Computed values

| crystal | space group | case | theory | remark | result | expt. |
|---|---|---|---|---|---|---|
| Br1 F2 I1 O2 Sn4 | Cmm2 | - | SevenNet-l3i5+D3(BJ) (machine-learned potential) | - | elastic-constant Debye temperature T_D 190.4 K | - |
| Al1 Ga2 N3 | Cmc21 | using the AlIn2N3 cell parameters | PBEsol | doubtful | ε(0) 14 | - |
| Pnma NiSi(001) on P2/c GdTaO4(001) | - | - | r²SCAN+rVV10 | - | shortest interatomic distance across the interface 1.68 angstrom; interface dipole 0.199 eV | - |
| Fe6GaMg | P4/mmm | - | PBEsol | - | formation energy from the elements 0.1 eV atom⁻¹ | - |
| H1 Po1 Y1 | P-6m2 | - | r2SCAN | - | shortest Y–H bond length 2.35 angstrom; shortest Y–Po bond length 3.21 angstrom | - |
| Au1 C1 Hf3 | Pm-3m | - | r2SCAN | - | interband contribution to ε_2 at 3 eV 18; interband contribution to ε_2 at 5 eV 10 | - |
| monticellite (CaMgSiO4) | Pnma | - | r²SCANh | - | isotropic shear modulus 60.3 GPa; polycrystalline elastic modulus E 154 GPa; Poisson coefficient ν in the isotropic approximation 0.273; elastic tensor component C11 159 GPa; elastic tensor component C12 81.7 GPa; elastic tensor component C13 62.4 GPa | shear modulus 55.2 GPa (monticellite (olivine), single crystal, 298 K, isotropic average) |
| (11-20)-oriented rhombohedral NdOF surface | R-3m | 3.9 Å thin film | HSEsol | - | calculated energy gap 4.4 eV | - |
| CuAgBi | P63mc | - | PET-OMAD-S (machine-learned potential) | doubtful: it relaxed to a cell whose proportions differ from the given one's by over 8%; without LO-TO splitting | maximum zone-center phonon frequency (no LO-TO splitting) 160 cm^-1 | - |
| Al1 Hf1 N4 W2 | P3m1 | - | PET-OMat-S (machine-learned potential) | - | average volume per atom 12 Å3/atom | - |
| Na/InAlAs2(110) | - | - | r2SCAN | - | interfacial energy γ -0.75 J/m² | - |
| La1 Li3 Po3 | R-3 | - | r²SCAN+rVV10 | - | absolute value of eQV_zz/h at the lanthanum nucleus 2.09 MHz; frequency of the uppermost La NQR line 0.447 MHz; V_zz(Po) 6.27 ×10²¹ V/m²; (V_xx − V_yy)/V_zz at the Po site 0.21 | - |
| TlCuZrTe2S | Cmcm | - | r²SCAN+rVV10 | - | real relative permittivity (n² − k²) at 633 nm 14; dielectric loss factor ε″ at 633 nm wavelength 13 | - |
| Ge1 Sc1 Ta1 | I4/mmm | - | r2SCAN | - | magnitude of the spin contribution to the scandium magnetic moment in the presence of SOC 0.19 Bohr magnetons | - |
| Co1 Ga1 O4 Tl1 | Imma | - | r²SCAN+U | - | splitting between the top valence band and the next same-spin band 0.00 eV | - |
| hexagonal NdGa2(10-11) grown on hexagonal YGa2(10-11) | - | - | r²SCAN+rVV10 | - | work of separation W_sep 2.57 J/m²; shortest interatomic distance across the interface 2.41 angstrom; work function difference (film minus the substrate) -0.247 eV | - |
| (102)-oriented As1 F1 Mn1 Sr1 surface | P4/nmm | - | r2SCAN | - | E_surf 0.7 J/m² | - |
| Dy4Te3S4 | C2/m | S vacancy, site 4g at 0 0.28 0, in the growth that favours it most | r²SCAN+rVV10 with HSE06 band edges | further charges may be stable | ΔE_f(q = +2) with the Fermi energy at the VBM -0.33 eV; ΔE_f(q = +1) with the Fermi energy at the VBM 0.99 eV; ΔE_f(q = 0) with the Fermi energy at the VBM 2.35 eV; ΔE_f(q = -1) with the Fermi energy at the VBM 4.24 eV | - |
| Ir1 O8 Sc2 Y1 | Cmmm | - | r2SCAN | - | largest sphere-integrated spin magnetic moment 0.76 Bohr magnetons | - |
| Ga3 Ge1 Sr2 Zn4 | P-4m2 | - | r2SCAN | - | unscreened free-electron (Drude) plasma energy 5.45 eV; minimum Drude plasma frequency over polarization directions 4.10 eV; lowest plasmon energy 12.45 eV; plasmonic figure of merit −ε′/ε″ at 633 nm 0.10; solar absorptance of an opaque sample 36 %; visible light transmission (VLT) through a 10 nm film 27 % | - |
| Ti4V2Zn3C3 | C2/c | - | r2SCAN | - | V_zz(V) 2.10 ×10²¹ V/m²; (V_xx − V_yy)/V_zz at the V site 0.12; absolute value of eQV_zz/h at the vanadium nucleus 2.64 MHz; frequency of the uppermost V NQR line 0.565 MHz | - |
| Bi1 Li9 Sb2 | Immm | - | GW (G₀W₀@r²SCAN) | - | calculated E_g^dir 1.314 eV | - |
| hexagonal Al4SiC4 | - | - | r2SCAN | - | r2SCAN band gap without spin-orbit coupling 1.47 eV | band gap 2.4 eV (hexagonal, single crystal, UV-Vis-NIR transmittance) |
| Hf1 V4 Zr1 | F-43m | using the ZrV4W cell parameters | optB88-vdW | doubtful: the average over energy may be far from the value at the Fermi level itself, and can even change the other way | mean density of states in a window of roughly ±0.2 eV centred on E_F 1.697 states/eV per atom | - |